{"formula": "In2SnTe", "sg": "I-42d", "case": "(101) surface, ending in half a plane of In over Te", "xc": "r2SCAN+rVV10", "out-of-plane displacement of outer indium atoms (positive away from the slab centre) [Å]": -0.78}
{"formula": "cristobalite-type boron phosphate", "sg": "I-4, no. 82", "xc": "r2SCAN+rVV10", "volume per atom [Å³ per atom]": 10, "experiment": "volume = 10.38 Å³/atom (diffraction)"}
{"formula": "In5 La6 Zn1", "sg": "Cmmm, no. 65", "xc": "r2SCAN meta-GGA", "interband part of Im ε(ω) at a photon energy of 0.5 eV": 15, "interband part of Im ε(ω) at a photon energy of 0.75 eV": 28, "interband part of Im ε(ω) at a photon energy of 1 eV": 46, "interband part of Im ε(ω) at a photon energy of 1.25 eV": 42, "interband part of Im ε(ω) at a photon energy of 1.5 eV": 33, "interband part of Im ε(ω) at a photon energy of 2 eV": 22}
{"formula": "Al1 Ir4 Si3 Y2", "sg": "P-4m2, no. 115", "xc": "r2SCAN meta-GGA", "silicon 3p occupation number per atom": 2.8, "normalized first moment of the occupied Si 3p projected density of states about EF [eV]": -4.36}
{"formula": "(100)-oriented C7 Ta6 W1 surface", "sg": "C2/m, no. 12", "case": "9.8 Å thick layer", "xc": "SevenNet-0 (machine-learned potential)", "surface energy [J/m^2]": 1.9}
{"formula": "Mn1 Pt5", "sg": "Cmmm, no. 65", "xc": "r2SCAN meta-GGA", "average self-force constant of Mn [N/m]": 126, "average self-force constant of Pt [N/m]": 185}
{"formula": "Ga1 N4 P1 Zn2", "sg": "I-4, no. 82", "case": "Eu_Zn center, 2c (0, 0.5, 0.25)", "xc": "HSE06 hybrid DFT", "(+1/0) defect level above the top of the valence band [eV]": 1.96, "(+1/0) defect level below the bottom of the conduction band [eV]": 1.93}
{"formula": "delafossite LaCuO2", "sg": "R-3m", "case": "(11-20) surface, ending in LaCuO2 over LaCuO2, from the bulk band edges", "xc": "r2SCAN meta-GGA", "E_vac − E_VBM [eV]": 3.9}
{"formula": "antimony pentoxide", "sg": "C2/c, no. 15", "xc": "r2SCAN meta-GGA", "shear modulus of elasticity [GPa]": 89.1, "elastic modulus (E) [GPa]": 223, "Poisson's ratio σ": 0.25, "density ρ [g/cm3]": 6.65, "bulk modulus (K) [GPa]": 150, "elastic anisotropy index Aᵁ": 0.83, "experiment": "density = 6.7 g/cm³"}
{"formula": "Mn2CoRu", "sg": "P4/mmm", "xc": "r2SCAN meta-GGA", "maximum ρλ over the transport axes [×10⁻¹⁶ Ω m²]": 14.5, "spin polarisation of the current [%]": 34}
{"formula": "Hf1 Mg2 O6 V1", "sg": "P1, no. 1", "xc": "r2SCAN+U", "B0 [GPa]": 180}
{"formula": "C13H7F4N", "sg": "Pc", "xc": "r2SCAN+rVV10", "average net Bader charge per C atom [e]": 0.26, "average net Bader charge per H atom [e]": 0.09, "average net Bader charge per N atom [e]": -1.29, "average net Bader charge per F atom [e]": -0.68}